r²SCAN+U run on NbNiCsO₂F₄ (C2) finished: formation energy = -2.89 eV/atom
DFT (r2SCAN) run on NbRbOCl₄ (C2) finished: r2SCAN gap without the coupling = 2.86 eV
r²SCAN+rVV10 with HSE06 band edges run on P4₃2₁2 Cu₂S(101) on Pm-3m BaSnO₃(110) finished: valence offset (film less substrate) = 2.10 eV, conduction offset (film less substrate) = 0.834 eV
DFT (r2SCAN) run on Y₂C (P-3m1), (01-11) slab finished: work function = 3.00 eV; vs experimental value: Y2C (R-3m): work function = 2.9 eV (polycrystal, photoelectron spectroscopy)